Within r2SCAN, Al₃Au₆Eu₂ in R3̄c, no. 167 is found to have a G of 30.7 GPa, an E of 83.4 GPa, a ν of 0.36, a crystallographic density D_x of 11.7 g/cm3, a bulk modulus −V(∂P/∂V) of 98.2 GPa and a universal anisotropy index A^U of 0.37.
Within r2SCAN, AlIr₅Sc₂B₂ in P4/mbm, no. 127 is found to have an average volume per atom of 13 Å3/atom.
Within HSE06, a vacancy–Cl defect pair (V_Te–Cl_Te) in zinc-blende ZnTe (remark: the host may rearrange around Cl_Te–v_Te(+1); v_Te can rearrange into a lower defect) is found to have a binding energy (positive if bound) for E_F = E_v + E_g/2 of 0.47 eV.
chalcopyrite ZnGeAs₂ (-3% [100] uniaxial strain) was studied in r2SCAN (remark: without LO-TO splitting), where its highest phonon wavenumber at q = 0 (without LO–TO splitting) equals 274 1/cm. In the lab, unstrained ZnGeAs2 (I-42d) shows a highest zone-centre phonon of 276 cm⁻¹ (room-temperature micro-Raman).
GaO in Immm, no. 71 (+4.5% (001) biaxial strain) was studied in r2SCAN, where its E_strain equals 41.78 meV atom⁻¹ and its average in-plane stress (tensile positive) equals 10.39 GPa.
Within r2SCAN+rVV10, AlIn₂As₃ in I4̄m2, no. 119 (absolute temperature 300 K) is found to have a percentage ratio of third-order to harmonic forces under classical thermal sampling of 17, a four-phonon percentage of the total scattering rate of heat-carrying phonons of 15 and a wave-like tunneling share of κ_L in percent of 0.00.
Within r2SCAN+rVV10, SrBaTe₄ in P4/nbm, no. 125 is found to have a vibrational contribution to the free energy at 50 K of 15 meV atom⁻¹, a vibrational contribution to the free energy at 100 K of 6 meV atom⁻¹, a vibrational contribution to the free energy at 200 K of -26 meV atom⁻¹, a vibrational contribution to the free energy at 298 K of -71 meV atom⁻¹, a vibrational contribution to the free energy at 600 K of -252 meV atom⁻¹ and a vibrational contribution to the free energy at 1000 K of -552 meV atom⁻¹.
AgYSrCl₆ in P3̄1c, no. 163 was studied in r2SCAN+rVV10, where its E_hull equals 35 meV atom⁻¹, its crystal binding energy relative to isolated atoms equals 4.22 eV/atom and its crystallographic density D_x equals 3.26 g/cm3.
ZnTe (110) with a MgIr₂ overlayer was studied in r2SCAN with HSE06 band edges (remark: this method failed its lab check), where its electron barrier height equals 0.88 eV and its hole barrier height equals 1.07 eV.
C₁₇H₁₁Br₂NO₂ in P1̄, no. 2 was studied in HSE06, where its calculated VBM–CBM gap equals 1.9 eV.
Within r2SCAN, a F–Sc defect pair (Fᵢ–Sc_Ga) in wurtzite GaN in P6₃mc, no. 186 (remark: Sc_Ga–F_i(+1) can rearrange into a lower defect; Sc_Ga–F_i can rearrange into a lower defect; the host may rearrange around Sc_Ga–F_i(+1)) is found to have a trap level E_t − E_v (1+/1-) of -0.03 eV.
Sc4TeSe2 in Cmcm was studied in HSE06, where its calculated VBM–CBM gap equals 0.0 eV.
Within r2SCAN, Pd₈V₂As in Immm, no. 71 is found to have a free-carrier plasma frequency of 2.57 eV, a v_F,rms of 2.54 ×10⁵ m/s, a ρ_0λ product of 21.5 ×10⁻¹⁶ Ω m², a smallest intraband plasma frequency of 1.72 eV, a maximum plasma energy ħω_p of 3.37 eV and a resistivity × MFP along the best axis of 14.7 ×10⁻¹⁶ Ω m².
Within PBEsol, the (0 1 0) RhSbO₄ surface in P2₁/c, no. 14 (9.2 Å thick film) is found to have a surface electron affinity χ of 6.0 eV.
Within HSE06+BSE, ZrSiO₄ in P6₃mc, no. 186 is found to have an E_b^exc of the direct-exciton ground state of 1.633 eV, an energy of the lowest optically active exciton of 4.931 eV and a refractive index at 589 nm including excitonic effects of 1.601. Measurements on ZrSiO4 (phase not stated) find a refractive index of 1.94 (average index).
ZrScN₂ in P4/mmm, no. 123 was studied in r2SCAN with the coupling to phonons, where its r2SCAN electronic specific heat coefficient γ, including any spin-orbit correction equals 2.85 mJ/(mol K²).
NpZnMg₂O₆ in R3, no. 146 was studied in r2SCAN+U, where its Np-site μ_spin magnitude (incl. SOC) equals 0.99 μB and its total spin mag. moment incl. SO coupling equals 0.95 μB per formula unit.
Ag3GeF6 in Pnnm was studied in r2SCAN, where its principal EFG component V_zz at the Ge site equals -3.22 ×10²¹ V/m², its germanium electric field gradient (EFG) asymmetry parameter equals 0.14, its magnitude of C_Q(Ge) equals 15.2 MHz and its highest pure quadrupole resonance frequency of germanium equals 2.54 MHz.
Mg3ZnO4 in R-3m was studied in HSE06+BSE, where its E_b^exc of the direct-exciton ground state equals 0.694 eV and its refractive index at 589 nm including excitonic effects equals 1.831.
Within r2SCAN+rVV10, a random solid solution of ZnTe₁₋ₓSₓ (x = 0.244) in F4̄3m, no. 216 is found to have an average volume per atom of 26 Å3/atom.
Cs2Np2ZrSe6 in C2/m was studied in r2SCAN+rVV10, where its valence band effective density of states N_v at 300 K equals 2.2e+19 cm⁻³, its splitting between the top valence band and the next same-spin band equals 0.00 eV and its separation of the valence-band edges of the two spin channels equals 1.59 eV.
Au₂SrGeSe₄ in I222, no. 23 was studied in r2SCAN+rVV10 shifted to the HSE06 gap, where its calculated absorption edge offset above E_g equals 1.07 eV, its photon energy at which the direct absorption coefficient reaches 10 μm⁻¹ equals 2.62 eV, its 589 nm absorption coefficient due to k-conserving transitions equals 0.68 per μm and its maximum theoretical PV efficiency for a 0.5-micrometer-thick absorber (direct absorption only) equals 12.4 %.
Nb₂NaRbSe₄ in P6₃/mmc, no. 194 was studied in TASK, where its calculated VBM–CBM gap equals 1.0 eV.
Within r2SCAN, AlLi₃GeO₅ in Pna2₁, no. 33 is found to have an E_hull of 0.0 meV atom⁻¹, a crystal binding energy relative to isolated atoms of 5.11 eV/atom and a crystallographic density D_x of 3.22 g/cm3.